First-principles data

| crystal | space group | system | method | remark | result | measured |
|---|---|---|---|---|---|---|
| RbNaLi₆Si₂O₈ | C2/m, #12 | holes in the valence band | HSE06+SOC | The holes are so heavy that they may hop rather than move in bands, which the calculation assumes | Seebeck coefficient at 600 K (doping 1e+18 per cm³) 778 μV/K; Seebeck coefficient at 600 K (doping 1e+19 per cm³) 580 μV/K; Seebeck coefficient at 600 K (doping 1e+20 per cm³) 381 μV/K; Seebeck coefficient at 600 K (doping 1e+21 per cm³) 183 μV/K | - |
| Cu₃ScTe₃ | R-3, #148 | - | r2SCAN | - | energy above hull 48 meV/atom; cohesive energy 3.73 eV/atom; density 6.50 g/cm³; formation energy with spin-orbit coupling -0.506 eV/atom | - |
| ScZrMnCo3 | R3m | - | r2SCAN | - | states at the Fermi level per eV per atom of its element (Sc 3d) 0.49; states at the Fermi level per eV per atom of its element (Zr 4d) 0.47; states at the Fermi level per eV per atom of its element (Mn 3d) 0.55; states at the Fermi level per eV per atom of its element (Co 3d) 0.63 | - |
| LaHBrCl | R3m, #160 | - | r²SCAN+rVV10 | - | energy above hull 0.0 meV/atom; cohesive energy 4.34 eV/atom; density 4.42 g/cm³ | - |
| WMoO₆ | Pm, #6 | ultrathin sheet, layer count 1 | LDA | doubtful | surface ionization energy 9.03 eV | - |
| MgCo3MnO8 | C2 | - | r²SCAN+U | - | nearest neighbours (Co–O) 1.85 Å; nearest neighbours (Mn–O) 1.88 Å; nearest neighbours (Mg–O) 2.08 Å | - |
| In0.4375Al0.5625As/GaAs on GaAs(001) | - | - | HSE06+SOC | - | electron barrier from the first layer into the second -0.192 eV; hole barrier from the first layer into the second -0.172 eV; theoretical first layer's gap 1.669 eV; theoretical second layer's gap 1.304 eV | - |
| CmTeCl | P4/nmm, #129 | evaluated at temperature T = 600 K | r²SCAN+rVV10 | - | lattice thermal conductivity 1.7 W/(m K); isotopically pure lattice thermal conductivity 1.7 W/(m K); lattice thermal conductivity in 100 nm grains 1.5 W/(m K); lattice thermal diffusivity 1.1 mm²/s; isochoric heat capacity 1.56 MJ/(m³ K); heat capacity weighted anharmonic linewidth percent of frequency 5.0 | - |
| Ca₆Ag₅Au | Cmmm, #65 | - | r2SCAN | - | unscreened plasma energy of free electrons 5.90 eV; least unscreened plasma energy over polarisations 5.85 eV; lowest plasmon 10.25 eV; plasmonic quality −ε1/ε2 at 633 nm 0.89; sunlight absorbed by an opaque piece 29 %; daylight through a 10 nm film 50 % | - |
| AgIn₃Sn₂S₈ | R3m, #160 | - | r2SCAN | - | states at the Fermi level per eV per atom of its element (Ag 4d) 0.005; states at the Fermi level per eV per atom of its element (In 5s) 0.003; states at the Fermi level per eV per atom of its element (In 5p) 0.002; states at the Fermi level per eV per atom of its element (Sn 5s) 0.094; states at the Fermi level per eV per atom of its element (Sn 5p) 0.026; states at the Fermi level per eV per atom of its element (S 3p) 0.050 | - |
| HfTiCSi | Pm, #6 | - | PET-OMAD-S (machine-learned potential) | - | shear modulus (Hill average) 87.75 GPa; Young's modulus (Hill average) 223.1 GPa; Poisson's ratio (Hill average) 0.271; longitudinal speed of sound in a polycrystal 5.910 km/s; transverse speed of sound in a polycrystal 3.312 km/s; elastic Debye temperature 457.2 K | - |
| FeCoNi | Amm2, #38 | - | SevenNet-l3i5 (machine-learned potential) | - | bulk modulus 142 GPa | FeCoNi (alloy, Fm-3m): bulk modulus = 177 GPa (from single-crystal sound velocities) |
| Na₂ThPa₂Te₆ | C2/m, #12 | - | r²SCAN+rVV10 | - | electrons per atom (filled shells, Th 6d) 2.6; electrons per atom (filled shells, Th 5f) 0.5; band centre from the Fermi level (filled shells, Th 5f) -2.51 eV; electrons per atom (filled shells, Pa 6d) 2.5; electrons per atom (filled shells, Pa 5f) 1.9; band centre from the Fermi level (filled shells, Pa 5f) -0.80 eV | - |
| Ca₂TiSnSi₂O₁₀ | P-1, #2 | phosphorus-for-silicon substitution (PSi), under the most favorable growth conditions for the defect | r²SCAN with HSE06 band edges | further charges may be stable | formation energy with Fermi level in mid gap -0.49 eV | - |
| TbAs | Fm-3m | - | r2SCAN | - | unscreened plasma energy of free electrons 2.03 eV; lowest plasmon 11.18 eV; sunlight absorbed by an opaque piece 63 %; daylight through a 10 nm film 41 %; mean interband ε2 from 800 to 2500 nm 7.8 | - |
| MgPtO₃ | R-3, #148 | - | HSE06 | - | theoretical least direct gap 4.05 eV; theoretical band gap with spin-orbit coupling 3.92 eV; density 8.32 g/cm³; energy above competing phases 20 meV/atom | - |
| LiHf₂N₃ | P-3m1, #164 | - | HSE06+BSE | - | refractive index at 589 nm with excitons 2.941 | - |
| Ba₃CaP₂N₆ | P-3m1, #164 | - | r2SCAN | - | energy above hull 61 meV/atom; cohesive energy 4.75 eV/atom; density 4.47 g/cm³ | - |
| NaGaBr₄ | Pnma, #62 | - | HSE06 | - | electronic permittivity 2.94; refractive index 1.72; birefringence 0.016; reflectance below the gap 0.069; electronic polarisability 17.4 Å³ per formula unit | - |
| RbGdSe2 | R-3m | - | HSE06 | - | theoretical least direct gap 2.85 eV | - |
| BaAgBiSe₃ | P2₁/m, #11 | - | HSE06+SOC | - | undoped Seebeck coefficient (600 K) -544 μV/K; undoped Seebeck coefficient (900 K) -388 μV/K | - |
| scheelite-type NH₄ReO₄ | - | - | r²SCAN+SOC | - | valence spin splitting 0.00 meV; valence spin splitting coefficient α 0.00 eV Å; conduction spin splitting 0.00 meV; conduction spin splitting coefficient α 0.00 eV Å | - |
| film of CuPd(110) on ScN(001) | - | - | r²SCAN+rVV10 | - | spacing 2.29 Å | - |
| BiCrBPTe6 | R3 | - | r²SCAN+rVV10 | - | energy of formation -0.18 eV/atom | - |